CuRu3 (space group P4/mmm) by SevenNet-l3i5 (machine-learned potential) (remark: without LO-TO splitting) → maximum zone-center phonon frequency (no LO-TO splitting) 276 cm^-1
SiC (space group P3m1), +1.5% biaxial strain in the (0001) plane by DFT-PBEsol → aggregate shear-wave velocity VS 7.343 km/s, elastic-constant Debye temperature TD 1080 K; vs lab value: unstrained SiC (3C, F-43m): Debye temperature 1200 K (300 K); unstrained SiC (phase not stated): transverse speed of sound 7220 m/s (ceramic, sintered plate, average of nine points, ultrasonic pulse-echo)
Na3PO4 (space group Cc) by DFT (r2SCAN) → ρ_calc 2.70 g/cc, cohesive energy 4.59 eV per atom; vs lab value: Na3PO4 (P-421c): cohesive energy 3550.7 kJ/mol (298 K)
Li2YReO6 (space group R3) by DD-r2SCANH with spin-orbit coupling → offset of the lowest direct gap above the band gap computed with DD-r²SCANH 0.14 eV
LiErTe2 (space group I41/amd) by r2SCAN+rVV10 → ρ_calc 6.35 g/cc, formation energy ΔEcp relative to the most competing phases 27 meV per atom
LiAlF4 (space group I-4m2) by DFT (r2SCAN) → heat of formation -3.63 eV per atom
Lu2Zn17 (space group R-3m), +2.4% biaxial strain in the (0001) plane by PET-OMAD-S (machine-learned potential) → atomic volume 15.4 Å³/atom; vs lab value: unstrained Lu2Zn17 (R-3m): volume 15.85 Å³/atom (diffraction)
Sc2Ti2NbC2N3 (space group R-3m) by DFT-PBEsol → atomic volume 10.4 Å³/atom
AlReO4 (space group C2/m) by DFT (r2SCAN) → ρ_calc 7.90 g/cc, formation energy ΔEcp relative to the most competing phases 2 meV per atom, cohesive energy 6.13 eV per atom, N(EF) 0.17 per eV per atom
double perovskite Sr2MgUO6 by DFT (r2SCAN) → ρ_calc 6.42 g/cc, formation energy ΔEcp relative to the most competing phases 9 meV per atom, cohesive energy 6.09 eV per atom
SnTaN3 (space group Cc) by DFT (r2SCAN) → ρ_calc 6.02 g/cc, formation energy ΔEcp relative to the most competing phases 337 meV per atom, cohesive energy 5.46 eV per atom
wurtzite BN, +2% biaxial strain in the (10-10) plane by HSE06@PBE → theoretical band gap 6.52 eV; vs lab value: unstrained BN (hexagonal, P63/mmc): band gap 6.0 eV
RbCuTiTe3 (space group C2221) by DFT (r2SCAN) → formation energy ΔEcp relative to the most competing phases 31 meV per atom
K4PtH6 (space group R-3m) by DFT (r2SCAN) → atomic volume 25.9 Å³/atom
GaAlBP3 (space group P3m1) by PBE+D3 → heat of formation -0.30 eV per atom
Ni5CuGa2Al2 (space group R-3m), no spin by DFT (r2SCAN) → G-modulus 52 GPa, elastic modulus (E) 142 GPa